compound & symmetry & theory & remark & formation enthalpy [eV/atom] & lab value \\
\hline
tetragonal sodium thioantimonate & - & LAK & - & -0.96 & - \\
AgGa2AsS2 & P-4m2 & HSEsol & - & -0.54 & - \\
Ba2C & Fm-3m & DFT-r2SCAN & - & 0.57 & - \\
In2Se3 & P21 & r²SCAN+rVV10 & - & -0.67 & In2Se3 (phase not stated): formation enthalpy = -82 kcal/mol, or -0.711 eV/atom (298 K) \\
barium iron ruthenium oxide (Ba$_3$FeRu$_2$O$_9$) & P6$_3$mc & r²SCAN+U & - & -2.22 & - \\
Ni$_3$Cu$_2$Ga intermetallic & Cmmm & DFT-r2SCAN & - & -0.14 & - \\
Ba$_3$Pd$_9$Sn$_2$ intermetallic & Immm & DFT-r2SCAN & - & -0.55 & - \\
O$_4$RuSb & I4$_1$md & DFT-r2SCAN & - & -1.35 & - \\
BGaP$_2$ & P3m1 & SevenNet-l3i5 (machine-learned potential) & - & -0.17 & - \\
K₂Li₂Se₄U & C2/m, monoclinic & r²SCAN+rVV10 & - & -1.54 & - \\
ordered Hg$_{0.25}$Zn$_{0.75}$S$_{0.75}$Se$_{0.25}$ & R3m & r²SCAN+SOC & doubtful: it includes the strain energy of another functional's geometry & -0.76 & - \\
thallium cadmium tin sulfide (Tl$_2$CdSnS$_4$) & I$\bar{4}$2m & r²SCAN+rVV10 & - & -0.58 & - \\
AgO$_2$Sb & C2/c & PBEsol+D3(BJ) & doubtful: it includes the strain energy of another functional's geometry & -0.86 & - \\
Zn$_3$Al$_5$ intermetallic & R$\bar{3}$m & DFT-PBEsol & - & 0.03 & - \\
ordered Mg$_{0.5}$Zn$_{0.5}$BeTe$_2$ & I$\bar{4}$ & DFT-r2SCAN & - & -0.61 & - \\
ThCu$_6$ intermetallic & Pnma & DFT-r2SCAN & - & -0.14 & - \\
BaPd$_3$Al$_2$ intermetallic & P6/mmm & DFT-r2SCAN & - & -0.80 & - \\
cadmium lead selenide (Cd$_5$PbSe$_6$) & C2/m & DFT-PBEsol & - & -0.50 & - \\
In16Sn15TeO56 & R-3m & DFT-r2SCAN & - & -1.73 & - \\
C14H16O & P-1 & r²SCAN+rVV10 & - & -0.14 & - \\
C$_2$CeNaO$_6$ & Pmc2$_1$ & r²SCAN+U & - & -2.39 & - \\
lithium barium silver hydride (LiBa$_2$AgH$_6$) & Fm$\bar{3}$m & DFT-r2SCAN & - & -0.47 & - \\
FeMn$_3$Ni$_2$O$_{24}$P$_6$ & P1 & r²SCAN+U & - & -2.15 & - \\
cesium lutetium indium iodide (Cs$_2$LuInI$_6$) & P4/mmm & DFT-r2SCAN & - & -1.50 & - \\
sodium tantalate & R3c & r²SCAN+rVV10 & - & -2.93 & NaTaO3 (orthorhombic perovskite, Pnma): formation enthalpy = -1378 kJ/mol (powder, 298 K, oxide melt solution calorimetry with thermochemical cycle) \\
In4GeSb4 & I4/m & r²SCAN+rVV10 & - & 0.15 & - \\
Sr$_4$Mg$_3$Zn$_2$ intermetallic & C2/m & DFT-r2SCAN & - & -0.10 & - \\
yttrium oxide (Y$_3$O$_4$) & C2/m & DFT-r2SCAN & - & -3.63 & - \\
BiNaO₆Sc₂ & R3, rhombohedral & DFT-PBEsol & - & -2.40 & - \\
magnesium vanadium oxide (Mg$_2$V$_4$O$_9$) & C2/c & DFT-r2SCAN & - & -2.74 & - \\
La$_4$Pd$_7$Au intermetallic & P$\bar{1}$ & DFT-r2SCAN & - & -0.79 & - \\
rubidium lead bromide (RbPb$_2$Br$_5$) & I4/mcm & optB86b-vdW & - & -1.19 & - \\